compound	symmetry	system	experimental value	method	result
AcInBi2	P4/mmm	-	-	r2SCAN+rVV10	energy above the ground-state hull 51 meV/atom; atomization energy per atom 3.51 eV/atom; total DOS at the Fermi energy 0.50 per eV per atom; Sommerfeld constant without mass enhancement 4.76 mJ/(mol K²); density 10.01 g/cm^3; SOC-corrected formation energy -0.632 eV/atom
rhombohedral UCaO4	-	-	heat capacity 129.5 J/(mol K) (300 K)	r²SCAN	isochoric heat capacity CV at T = 50 K 15.0 J/(mol K); isochoric heat capacity CV at T = 100 K 46.8 J/(mol K); isochoric heat capacity CV at T = 200 K 94.2 J/(mol K); isochoric heat capacity CV at T = 298 K 117.6 J/(mol K); isochoric heat capacity CV at T = 600 K 139.8 J/(mol K); isochoric heat capacity CV at T = 1000 K 145.8 J/(mol K)
ScAsTe	P4/nmm	-	-	r²SCAN	energy above the ground-state hull 73 meV/atom; atomization energy per atom 4.14 eV/atom; total DOS at the Fermi energy 0.32 per eV per atom; Sommerfeld constant without mass enhancement 2.22 mJ/(mol K²); density 6.12 g/cm^3; SOC-corrected formation energy -1.080 eV/atom
AlPt3Ni12	P4/mmm	-	-	r²SCAN	energy above the ground-state hull 39 meV/atom; atomization energy per atom 4.94 eV/atom; total DOS at the Fermi energy 1.12 per eV per atom; Sommerfeld constant without mass enhancement 42.4 mJ/(mol K²); density 11.72 g/cm^3; SOC-corrected formation energy -0.160 eV/atom
La4AlSi	R3m	-	-	r²SCAN	energy above the ground-state hull 83 meV/atom; atomization energy per atom 4.38 eV/atom; total DOS at the Fermi energy 0.86 per eV per atom; Sommerfeld constant without mass enhancement 12.18 mJ/(mol K²); density 5.43 g/cm^3
Ga3PtRh2	P-3m1	-	-	r²SCAN	energy above the ground-state hull 101 meV/atom; atomization energy per atom 4.80 eV/atom; total DOS at the Fermi energy 0.70 per eV per atom; Sommerfeld constant without mass enhancement 9.84 mJ/(mol K²); density 12.07 g/cm^3; SOC-corrected formation energy -0.606 eV/atom
Al4ZnNi2Zr	I4/mmm	-	-	r²SCAN	energy above the ground-state hull 35 meV/atom; atomization energy per atom 4.42 eV/atom; total DOS at the Fermi energy 0.40 per eV per atom; Sommerfeld constant without mass enhancement 7.60 mJ/(mol K²); density 5.51 g/cm^3
AlTaSi	Fdd2	-	-	r²SCAN	energy above the ground-state hull 69 meV/atom; atomization energy per atom 5.78 eV/atom; total DOS at the Fermi energy 0.29 per eV per atom; Sommerfeld constant without mass enhancement 2.01 mJ/(mol K²); density 8.51 g/cm^3; SOC-corrected formation energy -0.379 eV/atom
periclase (MgO)	-	-	linear thermal expansion coefficient 13.5 10⁻⁶/K (average), Grüneisen parameter 1.59 (298 K), heat capacity 37.2 J/(mol K) (300 K), standard entropy 26.94 J/(mol K) (periclase, 298 K)	PET-OMAD-S (machine-learned potential)	average linear CTE at 300 K 10.98 ppm/°C; thermodynamic Grüneisen parameter γth at 300 K 1.610; Cp at 300 K 37.92 J/(mol K); 298.15 K entropy 27.68 J/(mol K)
MnZn2O4	P4322	-	-	r2SCAN+U	S_vib(50 K) 5.6 J/(mol K); S_vib(100 K) 27.3 J/(mol K); S_vib(200 K) 79.1 J/(mol K); S_vib(298 K) 126.0 J/(mol K); S_vib(600 K) 230.3 J/(mol K); S_vib(1000 K) 315.7 J/(mol K)
CrVS3	P21/m	-	-	r²SCAN	isochoric heat capacity CV at T = 50 K 14.0 J/(mol K); isochoric heat capacity CV at T = 100 K 50.5 J/(mol K); isochoric heat capacity CV at T = 200 K 94.5 J/(mol K); isochoric heat capacity CV at T = 298 K 109.5 J/(mol K); isochoric heat capacity CV at T = 600 K 120.5 J/(mol K); isochoric heat capacity CV at T = 1000 K 123.0 J/(mol K)
Ta2CoRu5	I4/mmm	-	-	PBEsol+DMFT	electronic specific heat coefficient Cel/T 27.424 mJ/(mol K²)
NbCa2O3	C2/m	-	-	PBEsol+DMFT	electronic specific heat coefficient Cel/T 4.398 mJ/(mol K²)
TiScP	P4/nmm	-	-	PBEsol+DMFT	electronic specific heat coefficient Cel/T 8.835 mJ/(mol K²)
Pu2TeI2	R-3m	-	-	r2SCAN+rVV10	energy above the ground-state hull 0.0 meV/atom; atomization energy per atom 3.99 eV/atom; total DOS at the Fermi energy 0.44 per eV per atom; Sommerfeld constant without mass enhancement 5.20 mJ/(mol K²); density 7.93 g/cm^3; SOC-corrected formation energy -1.287 eV/atom
IrCrSe	Cmcm	using the CrIrTe cell parameters	-	PBEsol+DMFT	electronic specific heat coefficient Cel/T 3.921 mJ/(mol K²)
Hf4C2AsTe	P-6m2	-	-	r²SCAN	energy above the ground-state hull 48 meV/atom; atomization energy per atom 6.75 eV/atom; total DOS at the Fermi energy 0.29 per eV per atom; Sommerfeld constant without mass enhancement 5.52 mJ/(mol K²); density 11.72 g/cm^3; SOC-corrected formation energy -1.017 eV/atom
NiFeSc2C	P4/mmm	-	-	r²SCAN	energy above the ground-state hull 153 meV/atom; atomization energy per atom 5.31 eV/atom; total DOS at the Fermi energy 0.65 per eV per atom; Sommerfeld constant without mass enhancement 7.65 mJ/(mol K²); density 4.90 g/cm^3
Sn2Cu2NiSb2	Cm	-	-	PBEsol+DMFT	electronic specific heat coefficient Cel/T 6.937 mJ/(mol K²)
TiPdTe4	P-3m1	-	-	PBEsol+DMFT	electronic specific heat coefficient Cel/T 8.478 mJ/(mol K²)
Pt6VTi	P4/mmm	-	-	PBEsol+DMFT	electronic specific heat coefficient Cel/T 51.664 mJ/(mol K²)
CoHoC	P42/mmc	at a pressure of 2.5 GPa	-	PBEsol+DMFT	electronic specific heat coefficient Cel/T 16.050 mJ/(mol K²)
SrLiAs	Pnma	-	-	r²SCAN	S_vib(50 K) 10.8 J/(mol K); S_vib(100 K) 34.8 J/(mol K); S_vib(200 K) 73.2 J/(mol K); S_vib(298 K) 99.9 J/(mol K); S_vib(600 K) 150.0 J/(mol K); S_vib(1000 K) 187.5 J/(mol K)
Ga2Ag2Ca	I4/mmm	-	-	r²SCAN	energy above the ground-state hull 49 meV/atom; atomization energy per atom 3.01 eV/atom; total DOS at the Fermi energy 0.48 per eV per atom; Sommerfeld constant without mass enhancement 5.65 mJ/(mol K²); density 6.41 g/cm^3
In4La2CaSr	R-3m	-	-	r²SCAN	energy above the ground-state hull 26 meV/atom; atomization energy per atom 3.26 eV/atom; total DOS at the Fermi energy 0.60 per eV per atom; Sommerfeld constant without mass enhancement 11.36 mJ/(mol K²); density 5.80 g/cm^3
Ca2La2Rh	P4/mmm	-	-	r²SCAN	energy above the ground-state hull 40 meV/atom; atomization energy per atom 3.82 eV/atom; total DOS at the Fermi energy 0.86 per eV per atom; Sommerfeld constant without mass enhancement 10.10 mJ/(mol K²); density 4.16 g/cm^3
IrPd2O6	Pnnm	-	-	r²SCAN	energy above the ground-state hull 0.0 meV/atom; atomization energy per atom 4.23 eV/atom; total DOS at the Fermi energy 0.20 per eV per atom; Sommerfeld constant without mass enhancement 4.23 mJ/(mol K²); density 8.71 g/cm^3; SOC-corrected formation energy -0.643 eV/atom
NbZr2SrN5	Pnma	-	-	PET-MAD, harmonic, on a structure that the potential relaxed and DFT didn't	upper-to-lower edge frequency ratio of the lowest phonon band gap (machine-learning potential, 1 if no gap) 1.07; zero-point energy from a machine-learned potential 65.1 meV/atom; MLIP vibrational entropy S_vib at 298 K 179.1 J/(mol K)
Mn3CrNb2	R-3m	-	-	r²SCAN	atomization energy per atom 4.33 eV/atom; total DOS at the Fermi energy 0.84 per eV per atom; Sommerfeld constant without mass enhancement 11.94 mJ/(mol K²); density 7.87 g/cm^3
SnHfO4	Cmmm	-	-	r²SCAN	wavenumber of the lowest-lying optical phonon at the Brillouin zone centre (negative if imaginary) 122.9 1/cm; average linear CTE at 300 K 2.786 ppm/°C; thermodynamic Grüneisen parameter γth at 300 K 0.717; Cp at 300 K 112.86 J/(mol K); 298.15 K entropy 112.20 J/(mol K)
Pt6B	C2/c	-	-	r²SCAN	energy above the ground-state hull 40 meV/atom; atomization energy per atom 5.85 eV/atom; total DOS at the Fermi energy 0.96 per eV per atom; Sommerfeld constant without mass enhancement 15.89 mJ/(mol K²); density 19.5 g/cm^3; SOC-corrected formation energy -0.080 eV/atom
hcp Au	P63/mmc	-	Au (Fm-3m): linear thermal expansion coefficient 13.9 10⁻⁶/K (298 K), Grüneisen parameter 2.9 (300 K, nominal value), heat capacity 25.5 J/(mol K) (298 K), standard entropy 47.4 J/(mol K) (298.15 K, evaluated compilation)	PET-OMAD-S (machine-learned potential)	wavenumber of the lowest-lying optical phonon at the Brillouin zone centre (negative if imaginary) 41.01 1/cm; average linear CTE at 300 K 16.55 ppm/°C; thermodynamic Grüneisen parameter γth at 300 K 3.324; Cp at 300 K 25.75 J/(mol K); 298.15 K entropy 48.70 J/(mol K)